Simulation summary

[r2SCAN] BeWN2 (P-6m2): crystallographic density Dx = 8.93 g/cm3, atomisation energy per atom = 6.02 eV per atom
[PBEsol+DMFT at 600 K with a fixed double counting] FeSbSe (Pmn21), double counting: fixed, kelvin: 600: proportion of states on the magnetic ions at the poorer edge of the DMFT band gap, defined as 0 if the gap is absent or set by a broad band = 0.0 %
[r2SCAN+U] CoSnF8 (P-1): crystallographic density Dx = 4.10 g/cm3, signed distance to the hull of all other phases (positive above) = 22 meV atom⁻¹
[r2SCAN] Li3Ga2 (R-3m): magnetic moment = 0.00 μ_B/atom
[HSE06] Cs2TlInF6 (Fm-3m): computed E_gap = 5.33 eV
[r2SCAN+rVV10] CsRb2Ag3As2 (R-3m): crystallographic density Dx = 5.41 g/cm3, signed distance to the hull of all other phases (positive above) = -16 meV atom⁻¹, atomisation energy per atom = 2.70 eV per atom
[r2SCAN] Ag(AsF6)F (Imma): F2 release energy = 2.16 eV per molecule, mass of F2 liberated in step 1 per unit mass of starting material = 6.0 %
[the Wannier-Mott model (on r2SCAN's masses and permittivity)] AlSbO4 (P-42_1m): Wannier-Mott exciton binding energy = 0.270 eV, Wannier-Mott exciton radius = 7.2 angstrom
[HSE06+D3] ZrSe2S (P2_1/m): formation energy = -1.30 eV per atom
[r2SCAN+D3(BJ)] InBiPBr, 2D sheet, 180°-twisted bilayer, Bi-on-Br stacking (remark: doubtful): DOS within ~0.2 eV of EF = 0.199 states/eV per atom
[r2SCAN] Rb2HgZnF6 (Fm-3m): magnetic moment = 0.00 μ_B/atom
[PBEsol] fcc Pb, at a pressure of 2 GPa: average volume per atom = 28.9 Å^3/atom; vs measured: Pb (Fm-3m) at ambient pressure: volume 30.32 Å³/atom (diffraction)
[GLLB-SC] ordered Ge0.75Si0.25O2 (P2), (001) in-plane biaxial strain of -1% (remark: doubtful): mh* (harmonic average over directions) = 1.105 m_0
[PBEsol] WMoGe2Si2 (P4/mmm): (ρλ)_ab = 53.33 10⁻¹⁶ Ω m², out-of-plane (c-axis) ρλ product = 36.62 10⁻¹⁶ Ω m², Hill-averaged Poisson ratio = 0.175, longitudinal sound velocity vl (polycrystalline) = 6.757 km s⁻¹, polycrystalline transverse sound velocity = 4.241 km s⁻¹, θD from elastic constants = 575.9 K
[r2SCAN+rVV10] B2 CsCl: mean energy of the filled cesium p states = -6.20 eV, Cl p-band minimum minus Cs p-band maximum = 4.86 eV
[r2SCAN] LiSc2Al (Fm-3m): formation energy = -0.24 eV per atom
[r2SCAN+rVV10] CsAuCl3 (P4_2/n): computed E_gap = 1.76 eV
[r2SCAN+rVV10] KPbCoO4 (P2/c) (remark: with a line 89% as strong at 379 cm⁻¹): strongest Raman mode frequency = 502 1/cm
[HSE06] K6CrMoO7F4 (P3m1): computed E_gap = 4.65 eV
[r2SCAN] ScPtBe (P6_3/mmc): crystallographic density Dx = 8.89 g/cm3, atomisation energy per atom = 5.39 eV per atom, D(EF) = 0.64 per eV per atom
[r2SCAN+rVV10] Bi2UO6 (P-3m1): average volume per atom = 13.8 Å^3/atom
[optB88-vdW] ZrMoC (I4_1md), with the lattice vectors of TiMoC: computed E_gap = 0.00 eV
[r2SCAN] Rh2IrPtAl4 (P4/mmm): average volume per atom = 13.6 Å^3/atom
[r2SCAN+rVV10] Nb2CCl2 (P-3m1): average volume per atom = 17.0 Å^3/atom
[r2SCAN] Cs2NaGaF6 (Fm-3m): static εr = 6.6
[PBEsol] rutile ZnF2 (P42/mnm), at 12 GPa: wavenumber of the lowest-lying optical phonon at the Brillouin zone centre (negative if imaginary) = -86.24 1/cm
[r2SCAN] rocksalt ZrC, sheared by +2.25% between the [110] and [001] axes: DOS within ~0.2 eV of EF = 0.133 states/eV per atom, direction-averaged ωp = 3.278 eV, (ρλ)_avg over directions = 31.56 10⁻¹⁶ Ω m², strain energy per atom = 3.413 meV atom⁻¹, shear component of the stress tensor = 3.720 GPa
[r2SCAN] PdSeS (P2_1/c): formation energy = -0.33 eV per atom
[HSE06] SbCuS2 (P3m1): computed E_gap = 0.85 eV; vs measured: SbCuS2 (Pnma): band gap 1.5 eV (direct, p-type)
[PBEsol] LaSi2NbO8 (I-4m2): static εr = 17.3
[r2SCAN] RaAg2 (I4_1/amd): formation energy = -0.22 eV per atom
[r2SCAN] LuAlF6 (P312) (remark: without LO-TO splitting): highest Γ-point phonon frequency = 616 1/cm